Computed values

Calculations on Pb3SI3Br (P21/m) with HSE06+D3 yield an energy of formation of -0.7 eV per atom. With r²SCAN, from the optical spectrum, we obtain for Pa3Os2RhP3 (P3m1) (wavelength: 633, thickness: 10) a plasma energy of the free electrons of 2.85 eV. With r²SCAN+rVV10, we obtain for BaCoSe2 (C2/c) a density of 5.49 g/cm³, an energy above competing phases of 65 meV/atom and a cohesive energy of 4.44 eV/atom. Calculations on Li2CuSb (F-43m) (uniaxial strain ∥ [111]: +1%) with DFT (PBEsol) yield a volume of 15 Å³ per atom. With HSE06 hybrid DFT, we obtain for RbKCl2 (R-3m) a calculated least direct gap of 6.45 eV. Calculations on CaLaVTcO6 (Pc) with r²SCAN+U yield a calculated least direct gap of 1.00 eV. With r²SCAN+rVV10, we obtain for KNaPbCl6 (P21) a calculated band gap of 2.0 eV. With HSEsol, we obtain for TlCuSe (P4/nmm) a net moment of 0.0 μB per atom. With DFT (PBE), we obtain for NiFe2S6 (Pnnm) an energy of formation of -0.4 eV per atom. With DFT (PBE), we obtain for B2NP (P-4m2) a calculated band gap of 0.5 eV. With PBEsol with the coupling to phonons, we obtain for LaPtSi (I41md) a Sommerfeld coefficient γ of 8.56 mJ/(mol K²). Calculations on NiTe2 (Pa-3) with r2SCAN meta-GGA yield a density of 7.70 g/cm³, an energy above competing phases of 63 meV/atom, a cohesive energy of 3.23 eV/atom and a states at Fermi level of 0.16 per eV per atom. Experiment gives NiTe2 (CdI2 type, P-3m1) a density of 7.74 g/cm³ (powder, X-ray density). With the learned potential PET-MAD (on structures that it relaxed and DFT didn't), we obtain for Na3Zr2Sn2N5 (P3m1) (ion: Na, by: vacancy) a migration barrier for Na by vacancies, by a learned potential of 0.15 eV. With PET-OMAD-S (machine-learned potential), we obtain for wurtzite InN (P63mc) (remark: without LO-TO splitting) a top optical phonon of 554 cm⁻¹. As measured, InN (F-43m) has a highest zone-centre phonon of 457 cm⁻¹ (film, Raman scattering). With DFT (PBEsol), we obtain for Al2PSb (P-4m2) (at 1 GPa) a lowest optical phonon at the zone centre (negative if imaginary) of 87.00 cm⁻¹, a mean lattice thermal conductivity at 300 K of 31.62 W/(m K), a lattice thermal conductivity across the c axis at 300 K of 35.44 W/(m K), a lattice thermal conductivity along the c axis at 300 K of 23.99 W/(m K) and a mean lattice thermal conductivity at 300 K with a single isotope of each element of 32.33 W/(m K). With r²SCAN+U, we obtain for AgVF6 (P42/mcm) an energy of formation of -2.4 eV per atom. With PBEsol+DMFT at 600 K, paramagnetic, we obtain for Ba3FeN3 (P63/m) (double counting: following, kelvin: 600) a paramagnet's gap by DMFT of 0.0 eV, a lasting local moment by DMFT of 2.0 μB and an instantaneous local moment by DMFT of 2.40 μB. Calculations on ZrP2(010) (Pnma) (7.0 Å thick) with DFT (PBE) yield a density of states within about 0.2 eV of the Fermi level of 0.297 states/eV per atom. With r2SCAN meta-GGA, we obtain for AgBr2 (C2/m) (wavelength: 633, thickness: 10) a least plasma energy over polarisations of 0.48 eV, a width of the clear window above the lowest plasmon of 0.64 eV, a reflectance at 633 nm of 42 %, a plasmonic quality −ε1/ε2 at 633 nm of 0.51, a lightness L* of 69 and a redness a* of -2. Calculations on wurtzite BP with DFT (PBEsol) yield a lattice constant a of 3.180 Å, a lattice constant c of 5.275 Å, a density of 3.004 g/cm³ and a mean distance to the nearest neighbour of 1.952 Å. In experiments on BP (F-43m), the density is 2.9 g/cm³. Calculations on TiWC2 (P-6m2) with r2SCAN meta-GGA yield a density of states within about 0.2 eV of the Fermi level of 0.444 states/eV per atom. Calculations on MnClF (Pmn21) with r²SCAN+U yield a net moment of 0.0 μB per atom. Calculations on BaGaGe5 (I-4m2) with r2SCAN meta-GGA yield an energy of formation of -0.2 eV per atom. With r²SCAN+rVV10, we obtain for CaMnSn (P4/nmm) a volume of 25 Å³ per atom. Experiment gives it a volume of 25.16 Å³/atom (diffraction). With r2SCAN meta-GGA, we obtain for CaPdHg2In2 (Pmma) an energy of formation of -0.4 eV per atom. Calculations on NaZnP (P63/mmc) with r²SCAN+rVV10 yield a density of 3.38 g/cm³, an energy above competing phases of -106 meV/atom and a cohesive energy of 2.66 eV/atom. With r2SCAN meta-GGA, we obtain for Ba2Zn3As2O2 (I4/mmm) a calculated Kane energy of the transition across the least direct gap of 1.86 eV and a calculated height of the onset of absorption above the band gap of 0.41 eV. With r²SCAN+U, we obtain for Cs2FeO(PO4) (Cc) a density of 4.13 g/cm³ and an energy above competing phases of 0 meV/atom. With PET-OMAD-S (machine-learned potential), we obtain for rock-salt BaSe (Fm-3m) (at a pressure of 4 GPa) a volume of 32 Å³ per atom. When BaSe (Fm-3m) at ambient pressure is measured, the volume is 35.94 Å³/atom (diffraction). With r²SCAN+rVV10, we obtain for Pb2Bi2Se5 (P-3m1) a field gradient Vzz at Bi of 0.49 10²¹ V/m², an asymmetry η of the gradient at Bi of 0.00 and a quadrupole coupling of ²⁰⁹Bi of 5.03 MHz. Calculations on Y4Si2Bi (I-42d) with a learned potential, which relaxed it where DFT didn't yield a volume, as a learned potential alone relaxes it of 25.34 Å³ per atom, a formation energy, as a learned potential alone relaxes it of -0.836 eV per atom and an energy above rivals, as a learned potential alone relaxes it of 56 meV per atom. With PBEsol+D3(BJ), we obtain for MgGeO3 (R-3c) an energy of formation of -2.1 eV per atom. Experiment gives MgGeO3 (phase not stated) a formation enthalpy of -1208.3 kJ/mol (298 K).